DFT results

compound & symmetry & case & expt. & method & result \\
\hline
TaCu$_5$Au$_4$ intermetallic & P4/mmm, tetragonal & - & - & DFT (r2SCAN) & energy above the convex hull 61 meV/atom; atomization energy per atom 4.12 eV/atom; electronic density of states at the Fermi level N(E$_F$) 0.36 per eV per atom; unrenormalized Sommerfeld coefficient γ$_0$ 8.5 mJ/(mol K²); ρ$_{calc}$ 14.72 g/cm³; SOC-corrected formation energy -0.021 eV/atom \\
lanthanum rhodium boride LaRh$_3$B$_2$ & P6/mmm, hexagonal & - & Sommerfeld coefficient = 11.82 mJ/(mol K²) (from the heat capacity, on a polycrystal) & DFT (r2SCAN) & superconducting gap parameter Δ 0.97 meV; superconducting gap spread 74 %; London penetration depth λ$_L$ 52 nm; superconducting coherence length 63 nm; electronic specific heat coefficient γ including electron-phonon enhancement 13 mJ/(K² mol of formula units); spin-summed density of states at the Fermi energy 0.49 per eV per atom \\
HfZr$_2$Ga$_2$ intermetallic & P4/mbm, tetragonal & - & - & DFT (r2SCAN) & energy above the convex hull 0.0 meV/atom; atomization energy per atom 5.28 eV/atom; electronic density of states at the Fermi level N(E$_F$) 0.86 per eV per atom; unrenormalized Sommerfeld coefficient γ$_0$ 10.15 mJ/(mol K²); ρ$_{calc}$ 8.44 g/cm³; SOC-corrected formation energy -0.601 eV/atom \\
potassium copper chromium telluride K$_2$Cu$_2$CrTe$_4$ & C2/m, monoclinic & - & - & r²SCAN+rVV10 & energy above the convex hull 5 meV/atom; atomization energy per atom 3.28 eV/atom; electronic density of states at the Fermi level N(E$_F$) 0.27 per eV per atom; unrenormalized Sommerfeld coefficient γ$_0$ 5.76 mJ/(mol K²); ρ$_{calc}$ 5.32 g/cm³; SOC-corrected formation energy -0.625 eV/atom \\
copper cobalt oxide CuCo$_2$O$_4$ & Imma, orthorhombic & - & - & r²SCAN+U & heat capacity C$_v$ at 50 K 9.8 J/(mol K); heat capacity C$_v$ at 100 K 38.5 J/(mol K); heat capacity C$_v$ at 200 K 94.5 J/(mol K); heat capacity C$_v$ at 298 K 127.4 J/(mol K); heat capacity C$_v$ at 600 K 160.3 J/(mol K); heat capacity C$_v$ at 1000 K 169.4 J/(mol K) \\
lanthanum nickel iridium phosphide La$_2$NiIr$_4$P$_3$ & P$\bar{4}$m2, tetragonal & - & - & DFT (r2SCAN) & energy above the convex hull 52 meV/atom; atomization energy per atom 6.10 eV/atom; electronic density of states at the Fermi level N(E$_F$) 0.36 per eV per atom; unrenormalized Sommerfeld coefficient γ$_0$ 8.5 mJ/(mol K²); ρ$_{calc}$ 11.79 g/cm³; SOC-corrected formation energy -0.968 eV/atom \\
Se$_3$SiTe$_4$Y$_8$ & R$\bar{3}$m, rhombohedral & - & - & r²SCAN+rVV10 & energy above the convex hull 12 meV/atom; atomization energy per atom 5.33 eV/atom; electronic density of states at the Fermi level N(E$_F$) 0.39 per eV per atom; unrenormalized Sommerfeld coefficient γ$_0$ 14.9 mJ/(mol K²); ρ$_{calc}$ 5.82 g/cm³; SOC-corrected formation energy -1.721 eV/atom \\
La3Ti2N6 & I4/mmm & - & - & DFT (r2SCAN) & energy above the convex hull 0.0 meV/atom; atomization energy per atom 6.17 eV/atom; electronic density of states at the Fermi level N(E$_F$) 0.24 per eV per atom; unrenormalized Sommerfeld coefficient γ$_0$ 6.2 mJ/(mol K²); ρ$_{calc}$ 6.19 g/cm³ \\
VPtGa intermetallic & Cmcm, orthorhombic & -1.5% uniaxial strain along [010] & - & PBEsol+DMFT & Sommerfeld constant 15.846 mJ/(mol K²) \\
yttrium platinum antimonide YPt$_7$Sb$_2$ & I4/mmm, tetragonal & - & - & DFT (r2SCAN) & energy above the convex hull 12 meV/atom; atomization energy per atom 5.53 eV/atom; electronic density of states at the Fermi level N(E$_F$) 0.27 per eV per atom; unrenormalized Sommerfeld coefficient γ$_0$ 6.4 mJ/(mol K²); ρ$_{calc}$ 15.24 g/cm³; SOC-corrected formation energy -0.581 eV/atom \\
Mg$_8$PdAu$_2$ intermetallic & C2/m, monoclinic & - & - & DFT (r2SCAN) & energy above the convex hull 32 meV/atom; atomization energy per atom 2.67 eV/atom; electronic density of states at the Fermi level N(E$_F$) 0.32 per eV per atom; unrenormalized Sommerfeld coefficient γ$_0$ 8.2 mJ/(mol K²); ρ$_{calc}$ 5.44 g/cm³; SOC-corrected formation energy -0.438 eV/atom \\
calcium silver germanide Ca$_2$Ag$_3$Ge$_2$ & C2/m, monoclinic & - & - & DFT (r2SCAN) & energy above the convex hull 106 meV/atom; atomization energy per atom 3.28 eV/atom; electronic density of states at the Fermi level N(E$_F$) 0.27 per eV per atom; unrenormalized Sommerfeld coefficient γ$_0$ 4.41 mJ/(mol K²); ρ$_{calc}$ 6.15 g/cm³ \\
O$_8$P$_2$TiYb & C2/m, monoclinic & - & - & r²SCAN+U & energy above the convex hull 14 meV/atom; electronic density of states at the Fermi level N(E$_F$) 0.34 per eV per atom; unrenormalized Sommerfeld coefficient γ$_0$ 9.6 mJ/(mol K²); ρ$_{calc}$ 4.71 g/cm³ \\
nickel oxide Ni$_5$O$_8$ & C2/m, monoclinic & - & - & r²SCAN+U & heat capacity C$_v$ at 50 K 16 J/(mol K); heat capacity C$_v$ at 100 K 62 J/(mol K); heat capacity C$_v$ at 200 K 161 J/(mol K); heat capacity C$_v$ at 298 K 225 J/(mol K); heat capacity C$_v$ at 600 K 292 J/(mol K); heat capacity C$_v$ at 1000 K 312 J/(mol K) \\
Mg$_3$Ga$_4$Al$_7$ intermetallic & C2/m, monoclinic & - & - & DFT (r2SCAN) & energy above the convex hull 68 meV/atom; atomization energy per atom 2.99 eV/atom; electronic density of states at the Fermi level N(E$_F$) 0.30 per eV per atom; unrenormalized Sommerfeld coefficient γ$_0$ 9.9 mJ/(mol K²); ρ$_{calc}$ 3.53 g/cm³ \\
Y2MnPt4Al3 & P-4m2 & - & - & DFT (r2SCAN) & energy above the convex hull 32 meV/atom; atomization energy per atom 5.61 eV/atom; electronic density of states at the Fermi level N(E$_F$) 0.54 per eV per atom; unrenormalized Sommerfeld coefficient γ$_0$ 12.8 mJ/(mol K²); ρ$_{calc}$ 9.95 g/cm³; SOC-corrected formation energy -1.102 eV/atom \\